{"formula": "Li₃Mo(PO₄)₂", "sg": "C2/m", "xc": "r²SCAN+U", "nearest-neighbour bond length d(P–O) [angstrom]": 1.50, "nearest-neighbour bond length d(Li–O) [angstrom]": 1.92, "nearest-neighbour bond length d(Mo–O) [angstrom]": 2.12}
{"formula": "germanium(II) sulfide", "sg": "P2₁3", "xc": "LDA", "V/N [Å³/atom]": 18.9, "measured": "GeS (Pnma): volume = 20.48 Å³/atom (diffraction)"}
{"formula": "(1 1 0)-oriented zinc blende mercuric selenide surface", "sg": "F-43m", "xc": "r²SCAN+rVV10", "specific surface energy [J m-2]": 0.31}
{"formula": "MgIr₂Al₃", "sg": "P4/mmm", "xc": "r²SCAN", "V/N [Å³/atom]": 15.4}
{"formula": "bixbyite indium sesquioxide", "case": "Zr(In)-V(In)", "xc": "PBE0", "remark": "the host may rearrange around Zr_In–v_In(+1)", "association energy ((Zr(In)-V(In))• from Zr(In)• + V(In)×, positive means attraction) [eV]": 0.53}
{"formula": "Ti₂In₅", "sg": "P4/mbm", "case": "Fe in dilute solid solution", "xc": "r²SCAN", "remark": "it replaces In; with a chemical potential of -0.24 eV for the replaced atom", "solution enthalpy referenced to the pure solute element [eV]": 0.50}
{"formula": "C₁₀H₂₄Mn₂O₁₄", "sg": "P-1", "xc": "HSE06", "theoretical E_gap [eV]": 5.20}
{"formula": "Y3Mg2Au3In", "sg": "Amm2", "xc": "r²SCAN", "11 component of the elastic stiffness tensor in Voigt notation [GPa]": 99.4, "12 component of the elastic stiffness tensor in Voigt notation [GPa]": 72.9, "13 component of the elastic stiffness tensor in Voigt notation [GPa]": 70.3, "22 component of the elastic stiffness tensor in Voigt notation [GPa]": 115, "23 component of the elastic stiffness tensor in Voigt notation [GPa]": 58.9, "33 component of the elastic stiffness tensor in Voigt notation [GPa]": 120}